Task: estimate the r²SCAN result for the 57Fe Mössbauer spectrum of FeIr5Al6 [Cmmm].
Answer: Fe Mössbauer isomer shift with respect to α-iron 0.42 mm/s, Fe quadrupole splitting -0.14 mm/s, zz component of the Fe electric-field-gradient tensor in its principal axis system -0.82 ×10²¹ V/m² and asymmetry parameter η of the Fe EFG tensor 0.39

Q: What does r²SCAN give for intermetallic Sr2AuZn4Al3 [P-4m2]?
A: The average volume of strontium atoms by Bader partitioning is 19.2 Å3, the average volume of gold atoms by Bader partitioning is 27.3 Å3, the average volume of zinc atoms by Bader partitioning is 22.6 Å3 and the average volume of aluminum atoms by Bader partitioning is 17.4 Å3.

Task: estimate the r2SCAN+rVV10 result for CdBe4Te5 (cadmium beryllium telluride) [Imm2].
Answer: K_0 56 GPa

Task: estimate the r²SCAN result for Li2Cu2O(SO4)2 [P4_2].
Answer: enthalpy of formation -1.54 eV atom⁻¹

Task: estimate the r²SCAN result for intermetallic MgGaSn2 [P4/mmm].
Answer: ρλ product along the least favorable axis 9.54 ×10⁻¹⁶ Ω m²

Q: What does r2SCAN+rVV10 give for Sn2PO4 [C2]?
A: The average volume per atom is 17.9 Å3/atom.

Q: What does r2SCAN with HSE06 band edges give for a WSi2/BAs (110) Schottky junction (remark: this method failed a lab check: a barrier's change between two contacts on one III–V crystal; this method failed a lab check: a barrier's change between two nitrides or other such compounds on Si or Ge)?
A: The n-type Schottky barrier is 1.51 eV and the p-type Schottky barrier is 0.253 eV.

Q: What does r2SCAN-L give for YSc3Al4Ge4 (yttrium scandium aluminum germanide) [Cm]?
A: The calculated energy band gap is 0.00 eV.

When FeSb2 (orthorhombic Pnnm) is measured, the highest zone-centre phonon is 269.1 cm⁻¹ (single crystal, 295 K, infrared reflectance).
Task: estimate the r²SCAN result for FeSb2 [I4/mcm] (remark: without LO-TO splitting).
Answer: maximum zone-center phonon frequency (no LO-TO splitting) 144 cm^-1

Q: What does r²SCAN give for intermetallic Pd7Cu4Au [P-3m1]?
A: The average Pd Bader charge is -0.12 e, the average Cu Bader charge is 0.27 e and the average Au Bader charge is -0.21 e.

Task: estimate the r²SCAN result for HfTaNbC3 (hafnium tantalum niobium carbide) [P4mm].
Answer: enthalpy of formation -0.86 eV atom⁻¹

Task: estimate the r²SCAN result for GdBiO3 (gadolinium bismuth oxide) [Cm].
Answer: 11 component of the elastic stiffness tensor in Voigt notation 90.7 GPa, 12 component of the elastic stiffness tensor in Voigt notation 29.7 GPa, 13 component of the elastic stiffness tensor in Voigt notation 42.3 GPa, 22 component of the elastic stiffness tensor in Voigt notation 112 GPa, 23 component of the elastic stiffness tensor in Voigt notation 49.2 GPa and 33 component of the elastic stiffness tensor in Voigt notation 123 GPa

Q: What does r²SCAN give for intermetallic Pd5Ag [Cmmm]?
A: The CIE 1976 lightness is 85, the CIELAB a* (+ red, − green) is 0.00, the yellowness (b*) is 4 and the CIELAB chroma is 4.

Task: estimate the r²SCAN result for intermetallic AgAu2 [Immm].
Answer: zz component of the Ag electric-field-gradient tensor in its principal axis system 2.42 ×10²¹ V/m² and asymmetry parameter η of the Ag EFG tensor 0.41

Task: estimate the r2SCAN+D4 result for Li2Ge4S9 [Imm2].
Answer: magnetic moment 0.00 μB per atom

Q: What does r²SCAN give for Ag2RuF6 (silver ruthenium fluoride) [C2/m] (remark: has imaginary modes; without LO-TO splitting)?
A: The maximum zone-center phonon frequency (no LO-TO splitting) is 573 cm^-1.

Task: estimate the r²SCAN result for hexagonal Pd2Ge (at a temperature of 300 K).
Answer: force from third-order IFCs as % of that from second-order IFCs at classical thermal displacements 23, four-phonon percentage of the total scattering rate of heat-carrying phonons 18 and percentage of lattice thermal conductivity from wave-like tunnelling 27

Q: What does HSE give for Ba3CdIrO6 (barium cadmium iridium oxide) [R-3c]?
A: The calculated energy band gap is 1.27 eV.

Q: What does r2SCAN + SOC give for ZrPdSi (zirconium palladium silicide) [Pnma] (remark: The undoped crystal's own electrons and holes change the coefficient by 10 μV/K or more up to 10²¹ per cm³ at 300 K, up to 10²¹ at 600 K and up to 10²¹ at 900 K, and the second set's often at heavier doping and lower temperature too. Those values, of which some even have their sign reversed, hang on the overlap, and on giving electrons and holes the same relaxation time. HSE06 gives these bands no gap)?
A: The S (undoped, τ ∝ 1/DOS, 300 K) is -22 μV K⁻¹, the S (undoped, τ ∝ 1/DOS, 600 K) is -29 μV K⁻¹ and the S (undoped, τ ∝ 1/DOS, 900 K) is -24 μV K⁻¹.

Task: estimate the r²SCAN result for In3AlO6 (indium aluminum oxide) [R-3].
Answer: electron Fröhlich parameter α_e 1.06, polaron binding energy E_pol (electron) 81 meV, effective mass of the electron polaron 0.30 m_0, Fröhlich coupling constant α for holes 4.67 and binding energy of the hole polaron 376 meV

Experiment gives CsU2(PO4)3 (P21/c) a volume of 16.63 Å³/atom (100 K, diffraction).
Q: What does r2SCAN+U give for CsU2(PO4)3 [P2_1/c]?
A: The average volume per atom is 17.0 Å3/atom.

Task: estimate the r²SCAN result for Rb3CmV2O8 [P-3m1].
Answer: enthalpy of formation -2.73 eV atom⁻¹

Task: estimate the r²SCAN result for La3Ag2In2 [C2/m].
Answer: volume-normalised absorption cross-section of a small spherical particle in water over 400–700 nm 27 μm²/μm³ and volume-normalised absorption cross-section of a small spherical particle in water over 700–1350 nm 5.9 μm²/μm³

Task: estimate the HSE result for TmAsSe [Pnma] (remark: 4f levels left out).
Answer: calculated energy band gap 0.00 eV

Task: estimate the r²SCAN result for Ba3Sc2O5Se [P4/mmm].
Answer: 11 component of the elastic stiffness tensor in Voigt notation 168 GPa, 12 component of the elastic stiffness tensor in Voigt notation 84.0 GPa, 13 component of the elastic stiffness tensor in Voigt notation 48.5 GPa, 33 component of the elastic stiffness tensor in Voigt notation 103 GPa, 44 component of the elastic stiffness tensor in Voigt notation 38.9 GPa and 66 component of the elastic stiffness tensor in Voigt notation 78.1 GPa

Q: What does r2SCAN+U give for LiMnTiO4 (lithium manganese titanium oxide) [C2/c]?
A: The θ_CW is -51 K.

Task: estimate the r2SCAN+U shifted to the HSE06 gap result for Bi3FeMo2O12 [C2/c].
Answer: refractive index n along [010] at λ = 589 nm 2.33, n (λ = 589 nm, E at 29° to a) 2.43 and 589 nm refractive index for polarization 46° off the c-axis 2.46

Experimentally, PbCO3 (Pnma) has a = 6.141, b = 5.179, c = 8.492 Å (diffraction, on the paper's own axes).
Task: estimate the GGA-PBEsol result for aragonite-type PbCO3.
Answer: unit-cell edge length a 6.086 Å, b-axis length 5.159 Å and length of lattice vector c 8.487 Å

Task: estimate the r²SCAN result for Sr2Rh4GaGe3 (strontium rhodium gallium germanide) [P-4m2].
Answer: d_NN(Rh–Ge) 2.48 Å, d_NN(Rh–Ga) 2.51 Å and d_NN(Sr–Rh) 3.26 Å

Task: estimate the HSE result for RbTl3I4 (rubidium thallium iodide) [Cmmm].
Answer: calculated energy band gap 2.93 eV

Task: estimate the r²SCAN result for AlMo4S8 [F-43m].
Answer: K_0 98 GPa

Q: What does HSE06+D3(BJ) give for In2Sb2TeSe5 [Pm]?
A: The hole effective mass (harmonic mean over directions) is 0.358 m_0 and the InSbTe3–InSbSe3 mixing energy (R3m endmembers as reference) is 22.38 meV per atom.